Computed values

Compound & Symmetry & Case & Functional & Remark & Result & experiment \\
\hline
BiNbTi$_{2}$ & No. 123 & - & DFT-LDA & - & atomic volume 17.8 Å³ per atom & - \\
CoNiS$_{4}$ & No. 14 & j: 0.1, double counting: fixed, bands: r2scan, kelvin: 600 & r2SCAN+DMFT at 600 K with J = 0.1 eV and a fixed double counting & - & proportion of states on the magnetic ions at the poorer edge of the DMFT band gap, defined as 0 if the gap is absent or set by a broad band 0.00 % & - \\
PtSSe & No. 166 & R-3m configuration, 38% heteroatomic pairs & HSE06+D3(BJ) & - & calculated band gap 0.55 eV & - \\
Fe$_{2}$TlLiBr$_{8}$ & No. 12 & - & r2SCAN+U+rVV10 shifted to the HSE06 gap & - & direct optical absorption onset E$_{onset}$ at 1 μm⁻¹ 2.82 eV; calculated onset–gap separation (E$_{onset}$ − E$_{gap}$) 0.10 eV; direct optical absorption onset E$_{onset}$ at 10 μm⁻¹ 2.93 eV; α$_{direct}$ at λ = 589 nm 0.00 per μm; maximum theoretical PV efficiency for a 0.5-micrometer-thick absorber (direct absorption only) 6.7 % & - \\
EuKPSe$_{4}$ & No. 11 & - & r2SCAN meta-GGA & - & atomic volume 29.6 Å³ per atom & volume 29.30 Å³/atom (173 K, diffraction) \\
Ag$_{2}$LiBr$_{2}$Cl & No. 36 & - & r2SCAN+rVV10 shifted to the HSE06 gap & - & n (E ∥ a, λ = 589 nm) 1.89; refractive index along the b axis at 589 nm 1.90; n$_{c}$(589 nm) 1.90 & - \\
Rb3NaPu2O9 & P-3m1 & - & r2SCAN meta-GGA & - & m$_{n}$* parallel to the (001) plane 2.8 mₑ & - \\
Nb2Si & I4/mcm & - & r2SCAN meta-GGA & - & σ$_{abs}$/V for a small spherical nanoparticle in water at λ = 400–700 nm 11 μm²/μm³; σ$_{abs}$/V for a small spherical nanoparticle in water at λ = 700–1350 nm 4.7 μm²/μm³ & - \\
AuY$_{2}$Si$_{2}$ & No. 127 & - & r2SCAN meta-GGA & - & interband ε$_{2}$ at 0.5 eV 19; interband ε$_{2}$ at 0.75 eV 22; interband ε$_{2}$ at 1 eV 21; interband ε$_{2}$ at 1.25 eV 24; interband ε$_{2}$ at 1.5 eV 18; interband ε$_{2}$ at 2 eV 17 & - \\
β-AuTi$_{3}$ & No. 223 & - & vdW-DF2 & - & E$_{f}$ -0.28 eV/atom & - \\
GaSe$_{2}$ & No. 2 & n-type conduction & r2SCAN + SOC & The undoped crystal's own electrons and holes change the coefficient by 10 μV/K or more up to 10¹⁸ per cm³ at 900 K, and the second set's often at heavier doping and lower temperature too. Those values hang on the gap, and on giving electrons and holes the same relaxation time. r2SCAN usually makes a gap too narrow. HSE06 gives these bands a gap of 1.34 eV & largest ratio of power factor to scattering time at room temperature with a thermopower of at least 100 μV/K in magnitude 3.5 ×10¹⁰ W/(m K² s); largest ratio of power factor to scattering time at 600 K with a thermopower of at least 100 μV/K in magnitude 17 ×10¹⁰ W/(m K² s); largest ratio of power factor to scattering time at 900 K with a thermopower of at least 100 μV/K in magnitude 40 ×10¹⁰ W/(m K² s) & - \\
InCo$_{2}$P & No. 59 & - & DFT (PBEsol) & - & elastic shear modulus 78 GPa; modulus of elasticity 201 GPa & - \\